{"compound": "sodium neodymium titanium oxide (NaNdTi2O6)", "space_group": "P2_1/m", "method": "r²SCAN", "remark": "4f moments left out", "total magnetic moment per atom [μ_B/atom]": 0.00}
{"compound": "Cs3MnO4", "space_group": "P21/m", "method": "r2SCAN+U", "mass density [g/cm³]": 4.70, "E_hull (compound itself excluded from the hull) [meV per atom]": -168}
{"compound": "(C2H8N)2(Br2)Br2", "space_group": "Pmna", "method": "r2SCAN+rVV10", "E_f [eV atom⁻¹]": -0.31}
{"compound": "strontium niobium oxide (SrNb2O6)", "space_group": "P6_3/mcm", "measured": "SrNb2O6 (P21/c): band gap 4.18 eV (powder, UV-vis diffuse reflectance absorption edge)", "method": "DD-r2SCANH with spin-orbit coupling", "computed bandgap energy [eV]": 6.25}
{"compound": "VCrPt2", "space_group": "P4/mmm", "method": "GGA-PBEsol", "mass density [g/cm³]": 14.92, "Fermi-level density of states [per eV per atom]": 0.67}
{"compound": "LiCaAl3N4", "space_group": "I41/a", "measured": "volume 11.13 Å³/atom (293 K, diffraction)", "method": "r²SCAN", "mean atomic volume [Å3/atom]": 11.1}
{"compound": "intermetallic LaNiIr4", "space_group": "Cmmm", "method": "r²SCAN", "total magnetic moment per atom [μ_B/atom]": 0.14}
{"compound": "Ba3Cd2O3S2", "space_group": "R3m", "method": "evGW0", "computed bandgap energy [eV]": 3.47}
{"compound": "cubic KCdF3", "method": "vdW-DF3-opt2", "E_f [eV atom⁻¹]": -2.53}
{"compound": "ZrPtS2Se2", "space_group": "Pm", "system": "two-dimensional (2D) nanosheet, 2L", "method": "PET-MAD-S 1.6+D3(BJ) (machine-learned potential)", "cleavage energy E_cl [J m⁻²]": 0.39}
{"compound": "delafossite AgLuO2", "method": "r²SCAN", "mass density [g/cm³]": 8.38, "E_hull (compound itself excluded from the hull) [meV per atom]": -4, "cohesive energy (E_coh) [eV atom⁻¹]": 5.69}
{"compound": "potassium cobalt selenide (K2CoSe2)", "space_group": "Ibam", "method": "r2SCAN+rVV10", "mass density [g/cm³]": 3.48, "E_hull (compound itself excluded from the hull) [meV per atom]": -55, "cohesive energy (E_coh) [eV atom⁻¹]": 3.44}
{"compound": "intermetallic DyMg3", "space_group": "P6_3/mmc", "method": "GGA-PBE", "bulk modulus K [GPa]": 40}
{"compound": "tantalum nickel silicide (TaNiSi)", "space_group": "Pnma", "method": "r2SCAN, quasi-harmonic to first order", "axial thermal expansivity along a at T = 300 K from r²SCAN [×10⁻⁶ K⁻¹]": 6.1, "r2SCAN b-axis CTE at 300 K [×10⁻⁶ K⁻¹]": 9.2, "r²SCAN linear thermal expansion coefficient α_c at 300 K [×10⁻⁶ K⁻¹]": 6.3}
{"compound": "AlB2-type VB2", "space_group": "P6/mmm", "system": "at 5 GPa", "measured": "VB2 (P6/mmm) at ambient pressure: volume 7.93 Å³/atom (295 K, diffraction)", "method": "r²SCAN", "mean atomic volume [Å3/atom]": 7.6}
{"compound": "3C-SiC", "system": "-3.6% equibiaxial strain in (001)", "measured": "unstrained SiC (β, F-43m): density 3.16 g/cm³", "method": "GGA-PBEsol", "mass density [g/cm³]": 3.385, "avg. NN distance r_NN [Å]": 1.857, "distance from carbon to the closest atom in its first coordination shell [Å]": 1.857, "distance from carbon to the furthest atom in its first coordination sphere [Å]": 1.857, "strain component in the direction normal to (001) [%]": 2.430}
{"compound": "strontium beryllium oxide (SrBe3O4)", "space_group": "P-62c", "method": "r²SCAN", "hydrostatic charge constant (d_h) [pC/N]": 0.0, "largest shear piezoelectric strain constant [pC/N]": 0.8, "k²_max (thickness-shear mode) [%]": 0.1}
{"compound": "orthorhombic perovskite MgTiO3", "method": "r2SCAN+U", "total magnetic moment per atom [μ_B/atom]": 0.00}
{"compound": "potassium cadmium chloride (K2CdCl4)", "space_group": "I4/mmm", "method": "GGA-PBEsol", "E_f [eV atom⁻¹]": -1.60}
{"compound": "TiNbSbO6", "space_group": "C2", "method": "r²SCAN", "total magnetic moment per atom [μ_B/atom]": 0.00}
{"compound": "SnSe with 35% SnS, doped with 10^19.9 cm⁻³ Na, grown at 700 °C with anion share 1", "method": "HSE (33% exact exchange) defect energies in mass action", "log10 p (cm^-3)": 20.01, "base-10 logarithm of the equilibrium solubility in cm⁻³": 20.14, "dopant supersaturation [eV]": -0.0842}
{"compound": "Tl3IrF6", "space_group": "P-3m1", "method": "r²SCAN", "mass density [g/cm³]": 7.05, "E_hull (compound itself excluded from the hull) [meV per atom]": 45, "cohesive energy (E_coh) [eV atom⁻¹]": 3.67}
{"compound": "Ta", "space_group": "Im-3m", "system": "+0.75% equibiaxial strain in (001)", "measured": "unstrained Ta (bcc, Im-3m): resistivity 12.45 μΩ cm (298 K)", "method": "GGA-PBEsol", "resistivity ρ at 300 K [μΩ·cm]": 12.8}
{"compound": "intermetallic Ir2Pt2Be5", "space_group": "I4/mmm", "method": "r2SCAN+rVV10", "mass density [g/cm³]": 14.18, "E_hull (compound itself excluded from the hull) [meV per atom]": 1, "cohesive energy (E_coh) [eV atom⁻¹]": 5.90, "Fermi-level density of states [per eV per atom]": 0.19}
{"compound": "MnMo2I8", "space_group": "C2/m", "method": "r2SCAN+U+rVV10", "mass density [g/cm³]": 5.14}
{"compound": "barium gold antimonide (BaAuSb)", "space_group": "P6_3/mmc", "method": "HSE", "computed bandgap energy [eV]": 0.00}
{"compound": "molybdenum cobalt phosphide (MoCoP2)", "space_group": "P6_3/mmc", "method": "r²SCAN", "total magnetic moment per atom [μ_B/atom]": 0.00}
{"compound": "barium beryllium oxide (BaBe4O5)", "space_group": "Fmm2", "method": "r²SCAN", "E_f [eV atom⁻¹]": -2.88}
{"compound": "intermetallic CaCu2", "space_group": "I4/mmm", "method": "GGA-PBEsol", "computed bandgap energy [eV]": 0.00}
{"compound": "Rh6PbSbAs3", "space_group": "P-6m2", "method": "r2SCAN with spin-orbit coupling", "r2SCAN mean spin splitting at E_F [meV]": 47}
{"compound": "GeS", "space_group": "P-3m1", "measured": "GeS (orthorhombic, Pnma): band gap 1.8 eV", "method": "r2SCAN+D4", "computed bandgap energy [eV]": 1.56}
{"compound": "barium antimonide (Ba2Sb3)", "space_group": "Fmmm", "method": "GGA-PBE", "mass density [g/cm³]": 5.75, "E_hull (compound itself excluded from the hull) [meV per atom]": 26, "cohesive energy (E_coh) [eV atom⁻¹]": 3.22, "Fermi-level density of states [per eV per atom]": 0.44}